Computed values

Ta₂FeMg₂O₈ (C2/c) was studied in r2SCAN+U, where its calculated direct gap Eg^dir equals 2.71 eV and its calculated electronic band gap Eg with SOC included equals 2.62 eV.
Within DFT-r2SCAN, ScIn4N5 (Cmc21) is found to have a calculated direct gap Eg^dir of 1.11 eV.
ordered Cs₀.₅Rb₀.₅H (P4/mmm) was studied in DFT-HSE06, where its calculated direct gap Eg^dir equals 3.05 eV and its calculated electronic band gap Eg with SOC included equals 3.05 eV.
WK₂Br₆ (I4/m) was studied in DFT-HSE06, where its calculated direct gap Eg^dir equals 1.28 eV.
Within DFT-HSE06, RbCoCl₃ (rubidium cobalt trichloride) (P6₃/mmc) is found to have a calculated direct gap Eg^dir of 4.31 eV.
orpiment (diarsenic trisulfide) was studied in r2SCANh, where its calculated direct gap Eg^dir equals 3.13 eV. As measured, As2S3 (phase not stated) has a smallest direct gap of 2.9 eV (single crystal, 10 K, strong direct-transition edge, optical absorption).
Within DFT-HSE06, ZrCaLi₂S₄ (P2/m) is found to have a calculated direct gap Eg^dir of 1.87 eV and a calculated electronic band gap Eg with SOC included of 1.84 eV.
Pt₃CoO₆ (Cmmm) was studied in DFT-HSE06, where its calculated direct gap Eg^dir equals 1.38 eV, its density equals 11.15 g/cm^3 and its energy relative to the most stable decomposition products equals -38 meV/atom.
Within DFT-HSE06, RbScAs2O7 (P21/c) is found to have a calculated direct gap Eg^dir of 5.90 eV and a calculated electronic band gap Eg with SOC included of 5.84 eV.
ThTlCl₅ (Immm) was studied in r2SCAN+rVV10, where its calculated direct gap Eg^dir equals 4.32 eV and its calculated electronic band gap Eg with SOC included equals 3.99 eV.
Mo₂LuNaO₈ (I4̄) was studied in DFT-HSE06, where its calculated direct gap Eg^dir equals 4.51 eV and its calculated electronic band gap Eg with SOC included equals 4.50 eV.
Within DFT-HSE06, Ba2BiInS5 (Cmc21) is found to have a calculated direct gap Eg^dir of 2.76 eV, a calculated electronic band gap Eg with SOC included of 2.05 eV and a calculated lowest direct energy gap with spin–orbit effects of 2.49 eV. As measured, it has a band gap of 1.55 eV (UV-vis-NIR optical absorption).
TcCs₂O₃F₃ (Cmc2₁) was studied in DFT-HSE06, where its calculated direct gap Eg^dir equals 4.54 eV.
Within r2SCAN+rVV10, C₄H₁₀Al₃FNO₁₃P₃ (P1̄) is found to have a calculated direct gap Eg^dir of 5.53 eV.
Within DFT-HSE06, USr₃N₄ (P2/c) is found to have a calculated direct gap Eg^dir of 2.67 eV, a calculated electronic band gap Eg with SOC included of 2.39 eV and a calculated lowest direct energy gap with spin–orbit effects of 2.42 eV.
HfCs₂At₆ (Fm3̄m) was studied in DFT-HSE06, where its calculated direct gap Eg^dir equals 2.57 eV, its calculated electronic band gap Eg with SOC included equals 1.84 eV and its calculated lowest direct energy gap with spin–orbit effects equals 1.84 eV.
In₂Sc₃Cu₅O₁₀ (C2/m) was studied in DFT-HSE06, where its calculated direct gap Eg^dir equals 3.05 eV and its calculated electronic band gap Eg with SOC included equals 2.98 eV.
Within DFT-HSE06, BeCd₃S₄ (I4̄2m) is found to have a calculated direct gap Eg^dir of 2.75 eV.
NiZnGeO₄ (P4₁22) was studied in DFT-HSE06, where its calculated direct gap Eg^dir equals 3.65 eV.
EuLaLiSe₃ (C2/m) was studied in DFT-HSE06, where its calculated direct gap Eg^dir equals 1.07 eV.
Sn₂Ca₅As₆ (Pbam) was studied in DFT-HSE06, where its calculated direct gap Eg^dir equals 0.58 eV.
Within DFT-HSE06, ordered SnTe₀.₂₅Se₁.₇₅ (R3m) is found to have a calculated direct gap Eg^dir of 0.62 eV.
Within DFT-r2SCAN, RbUO₆As (C2/c) is found to have a calculated direct gap Eg^dir of 2.56 eV and a calculated electronic band gap Eg with SOC included of 2.29 eV.
Within G₀W₀@r2SCAN, rock-salt NaCl (Fm-3m) (on the r2SCAN structure) is found to have a calculated direct gap Eg^dir of 8.62 eV. Experimentally, NaCl (Fm-3m) has a band gap of 8.6 eV (NaCl structure).
BiSe₂ (bismuth diselenide) (C2/m) was studied in GW (G₀W₀@r2SCAN), where its calculated direct gap Eg^dir equals 1.33 eV, its quasiparticle residue at the top of the valence band equals 0.76, its spectral weight of the quasiparticle peak at the CBM equals 0.78, its calculated electronic band gap Eg with SOC included equals 0.79 eV and its calculated lowest direct energy gap with spin–orbit effects equals 0.99 eV.
BeHgTe₂ (P4̄m2) was studied in DFT-HSE06, where its calculated direct gap Eg^dir equals 1.53 eV, its calculated electronic band gap Eg with SOC included equals 0.92 eV and its calculated lowest direct energy gap with spin–orbit effects equals 1.24 eV.
Within r2SCAN+U, CuO (copper(II) oxide) (C2/c) is found to have a calculated direct gap Eg^dir of 1.56 eV.
Within DFT-HSE06, C12H12Cl4Cu2N6 (C2/c) is found to have a calculated direct gap Eg^dir of 2.88 eV.
C₂₈H₂₈O₂P₂ (P1̄) was studied in r2SCAN+rVV10, where its calculated direct gap Eg^dir equals 4.30 eV.
Co₃Zn₂O₈ (P1̄) was studied in DFT-HSE06, where its calculated direct gap Eg^dir equals 2.17 eV.
Within r2SCAN+rVV10, UTl₂NaS₄ (P2/m) is found to have a calculated direct gap Eg^dir of 0.83 eV and a calculated electronic band gap Eg with SOC included of 0.56 eV.
Tl₂GaTiAs₃O₁₂ (P2₁3) was studied in DFT-HSE06, where its calculated direct gap Eg^dir equals 4.11 eV.